First-principles data

crystal & space group & case & method & remark & result & experiment \\
\hline
LaMgPd4Sn2 & R-3m & - & r²SCAN & - & calculated bandgap 0.00 eV & - \\
Pd2Ag3 & P4/mmm & - & r²SCAN & - & density 10.9 g/cm³ & - \\
K3SbO4 & P-43n & (001) biaxial strain, ε = -3% & BLYP+D3 & - & m_e* 0.49 m0 & - \\
BaGe2O5 (barium digermanate) & Cmce & O self-interstitial & r2SCAN with HSE06 band edges & further charges may be stable & transition level ε(0/2-) measured from the VBM 2.18 eV; transition level ε(0/2-) measured down from the CBM 1.72 eV & - \\
chekhovichite (Bi2Te2O5(TeO3)2) & - & - & r2SCANh, of the electrons alone, at long wavelengths & - & linear birefringence 0.062; refr. index 2.173 & Bi2Te2O5(TeO3)2 (chekhovichite, P21): refractive index 2.5 (at 589 nm, middle principal value) \\
RhPt2Ge4 & C2/m & - & r²SCAN & - & mean Bader basin volume V_Bader of Rh 17.2 Å³; mean Bader basin volume V_Bader of Pt 19.9 Å³; mean Bader basin volume V_Bader of Ge 15.2 Å³ & - \\
monoclinic zirconium oxide & - & Mg substituting for Zr next to Nb substituting for Zr & HSE & the host may rearrange around Mg_Zr–Nb_Zr(+2); the host may rearrange around Mg_Zr(+1) & binding energy of the complex (energy cost of separating the pair) for Mg_Zr^1+ + Nb_Zr^1+ -> (Mg_Zr–Nb_Zr)^2+ 0.01 eV & - \\
Cs2FeCdC6N6 & Fm-3m & - & mBEEF & - & volume per atom 19.6 A^3/atom & - \\
CaY2ZrAs4 & P2/m & - & r²SCAN & - & magnitude of C_Q(Zr) 13.5 MHz; frequency of the uppermost Zr NQR line 4.00 MHz & - \\
B19 TiAu & - & uniaxial strain ε = +1.5% along [010] & LDA (VWN) & - & density of states N(E) averaged over approximately E_F ± 0.2 eV 1.205 states/eV per atom; avg. Fermi velocity v_F 2.522 10⁵ m/s; degree of spin polarisation around E_F 4.58 %; largest atomic spin magnetic moment 0.418 μB & unstrained TiAu (orthorhombic Pmma): ordered moment 0.15 μB (for Ti, neutron diffraction) \\
Sr2Cu3 & Cmcm & (010) face, terminated by Sr over Cu & r²SCAN & - & directionally averaged tensile surface stress 0.6 N/m & - \\
LaPd2Si2 & I4/mmm & (101) face, terminated by a half-occupied layer of La over Pd & r²SCAN & - & surface energy σ 1.44 J/m2 & - \\
LaNbO4 & I41/a & F on O's site & r2SCAN with HSE06 band edges & - & transition level ε(1+/0) measured from the VBM 4.28 eV; transition level ε(1+/0) measured down from the CBM 1.49 eV & - \\
BaMgVF6 & P-31c & - & HSE & - & calculated bandgap 3.39 eV & - \\
Al3RhGa2 & Immm & - & r2SCAN+rVV10 & - & enthalpy of formation -0.28 eV per atom & - \\
Ba2MgZnAs4 & I-4m2 & - & TPSSh & - & calculated bandgap 0.33 eV & - \\